DFT results

Calculations on tetragonal scandium tungsten rhodium boride Sc2WRh5B2 in P4/mbm, tetragonal with DFT (r2SCAN) yield a mean interband ε2 from 800 to 2500 nm of 25. With DFT (r2SCAN), we obtain for rhombohedral IrPt intermetallic in R-3m, rhombohedral a resistivity times mean free path, ρλ (in the basal plane) of 4.478 10⁻¹⁶ Ω m² and a resistivity times mean free path, ρλ (along c) of 3.984 10⁻¹⁶ Ω m². Calculations on La3YAu4 in P4/mmm with DFT (r2SCAN) yield a bulk modulus of 77 GPa. With DFT (r2SCAN), we obtain for anti-K2NiF4-type Ca4As2O an electron density of states mass of 0.38 m_e, an effective density of conduction states at 300 K of 5.9e+18 per cm³, a distance to the next conduction band of 0.60 eV, a hole mass of 0.76 m_e, a hole density of states mass of 1.1 m_e and an effective density of valence states at 300 K of 3e+19 per cm³. Calculations on Gd3NbO7 in Pc with DFT (r2SCAN) yield an electrons per atom (filled shells, Gd 5d) of 1.2, a band centre from the valence band top (filled shells, Gd 5d) of -2.59 eV, an electrons per atom (filled shells, Gd 4f) of 7.1, a band centre from the valence band top (filled shells, Gd 4f) of -2.34 eV, an electrons per atom (filled shells, Nb 4d) of 2.5 and a band centre from the valence band top (filled shells, Nb 4d) of -3.93 eV. With r2SCAN+U, we obtain for cubic barium tungsten oxide BaW4O12 in Im-3m, cubic a net spin moment (with spin-orbit coupling) of 0.00 μB per formula unit. With DFT (r2SCAN), we obtain for tetragonal La2Rh2Cd intermetallic in P4/mbm, tetragonal a resistivity times mean free path along worst axis of 28.2 ×10⁻¹⁶ Ω m². With BLYP, we obtain for Zr2InC MAX phase a formation energy of -0.67 eV per atom. Calculations on monoclinic B1 Ga2 N1 P2 in Cm, monoclinic with PET-MAD-S 1.6 (machine-learned potential) yield a lowest optical phonon at the zone centre (negative if imaginary) of 137.9 cm⁻¹. Calculations on cubic TiCrIrAl intermetallic in F-43m, cubic with r2SCAN + spin-orbit coupling yield an orbital moments (spins along [110], Ir) of 0.011 μB. Calculations on monoclinic Cu3 F4 K2 O12 P4 in P2_1/c, monoclinic (at T = 300 K) with DFT (r2SCAN) yield a median free path (heat carriers) of 9.8 nm, a median speed (heat carriers) of 2.2 km/s and a median lifetime (heat carriers) of 3.8 ps. Calculations on SO2 in P212121 (at 2 GPa) with rVV10 (remark: without LO-TO splitting) yield a highest zone-center phonon of 1231 cm⁻¹. In the lab, SO2 (Aea2) at ambient pressure shows a highest zone-centre phonon of 1322 cm⁻¹ (infrared absorption). Calculations on hexagonal C2 Si1 Ti4 in P6_3/mmc, hexagonal with DFT (r2SCAN) yield a mean surface energy of the equilibrium shape of 2.179 J/m², a share of the equilibrium shape on its main form of face of 49 %, a flatness of the equilibrium shape of 1, an elongation of the equilibrium shape of 1.02, a sphericity of the equilibrium shape of 0.91 and a formation energy of a 5 nm particle of -0.562 eV per atom. Calculations on tetragonal Pd2PtZn intermetallic in P4/mmm, tetragonal with DFT (r2SCAN) yield an absorption of a small sphere in water (400 to 700 nm) of 19 μm²/μm³ and an absorption of a small sphere in water (700 to 1350 nm) of 4.3 μm²/μm³. With DFT (r2SCAN), we obtain for triclinic F6 Hg1 I2 Si1(1-10) surface in P-1, triclinic a surface energy of 0.12 J/m². Calculations on rhombohedral barium silver phosphide Ba2AgP in R3m, rhombohedral with r2SCAN+rVV10 yield a field gradient Vzz (Ag) of -0.80 ×10²¹ V/m², a field gradient's asymmetry (Ag) of 0.00, a field gradient Vzz (P) of 1.43 ×10²¹ V/m² and a field gradient's asymmetry (P) of 0.00. With DFT (r2SCAN), we obtain for Fr3CoH6 in Fm-3m a nearest neighbours (Co–H) of 1.57 Å and a nearest neighbours (Fr–H) of 2.99 Å. With r2SCAN shifted to the HSE06 gap, we obtain for hexagonal C3 Sr3 Te1 in P-6m2, hexagonal a refractive index at long wavelengths of 2.35, an electronic permittivity of 5.54, a refractive index at 589 nm of 2.72, a birefringence at long wavelengths of 0.517, a birefringence at 589 nm of 1.081 and an onset of direct absorption at 1 per μm of 2.36 eV. Calculations on orthorhombic YFeAl2 intermetallic in Cmcm, orthorhombic with DFT (PBEsol) yield a lowest optical phonon at the zone centre (negative if imaginary) of 107.8 cm⁻¹. With DFT (PBEsol), we obtain for SrNi2Si in Pmmn a bulk modulus of 77 GPa. With G0W0 with spin-orbit coupling, we obtain for calcite LuBO3 in R-3c, rhombohedral a calculated band gap of 7.89 eV. With DFT (r2SCAN), we obtain for orthorhombic cobalt gallium oxide CoGa2O4 in Imma, orthorhombic (remark: in its own antiferromagnetic order) a magnetic moment of 0.00 μB per atom. With DFT (r2SCAN), we obtain for orthorhombic La2Pd4Ga5 intermetallic in Fmmm, orthorhombic a mean Bader basin volume (La) of 22.2 Å³, a mean Bader basin volume (Pd) of 20.7 Å³ and a mean Bader basin volume (Ga) of 16.9 Å³. Calculations on orthorhombic rubidium magnesium hydride Rb4Mg3H10 in Cmce, orthorhombic with r2SCAN shifted to the HSE06 gap yield a refractive index at 589 nm (along a) of 1.74, a refractive index at 589 nm (along b) of 1.74 and a refractive index at 589 nm (along c) of 1.75. Calculations on orthorhombic La2AgAl3 intermetallic in Fmmm, orthorhombic with DFT (r2SCAN) yield a reflectance (450 nm) of 50 %, a reflectance (550 nm) of 52 %, a reflectance (633 nm) of 51 % and a reflectance (650 nm) of 51 %. Calculations on MgPtTeO6 in P-31c with DFT (r2SCAN) yield an energy above hull of 0.0 meV/atom, a cohesive energy of 4.37 eV/atom, a density of 7.21 g/cm³ and a formation energy with spin-orbit coupling of -1.400 eV/atom. Calculations on tetragonal BaScIn intermetallic in P4/nmm, tetragonal with DFT (r2SCAN) yield a volume of 35.1 Å³ per atom. Calculations on monoclinic rubidium gadolinium tungsten oxide RbGdW2O8 in C2/c, monoclinic with DFT (r2SCAN) yield a quadrupole coupling size (Gd) of 379 MHz, a highest NQR line (Gd) of 196 MHz, a field gradient Vzz (W) of 30.3 ×10²¹ V/m² and a field gradient's asymmetry (W) of 0.73. Calculations on the point defect V_H in monoclinic Na2CaP2S6·8H2O in C2/c, monoclinic (8f site at (0.14, 0.5, 0.8)) with hybrid DFT (HSE06) yield a transition level above valence band (+1/-1) of 1.64 eV and a transition level below conduction band (+1/-1) of 2.83 eV. With hybrid DFT (HSE06), we obtain for the point defect Al_C in 3C-SiC (remark: further charges may be stable) a transition level above valence band (+1/0) of 1.36 eV, a transition level below conduction band (+1/0) of 0.87 eV, a transition level above valence band (0/-1) of 1.83 eV and a transition level below conduction band (0/-1) of 0.40 eV. In the lab, SiC (3C, F-43m) shows a defect level above the valence band of 0.27 eV (for Al, acceptor, shallowest site) and a defect level above the valence band of 200 meV (for Al, acceptor, approximate value, Hall effect). Calculations on hexagonal ScPt2Zn3 intermetallic in P6/mmm, hexagonal (-0.5% isotropic strain within the (0001) plane) with DFT (PBEsol) (remark: without LO-TO splitting) yield a highest zone-center phonon of 301 cm⁻¹. Calculations on SmPuSbI2 in P3m1 with r2SCAN+rVV10 yield a sizes of spin moments without 4f moments (with spin-orbit coupling, Pu) of 5.03 μB and a net spin moment without 4f moments (with spin-orbit coupling) of 5.54 μB per formula unit.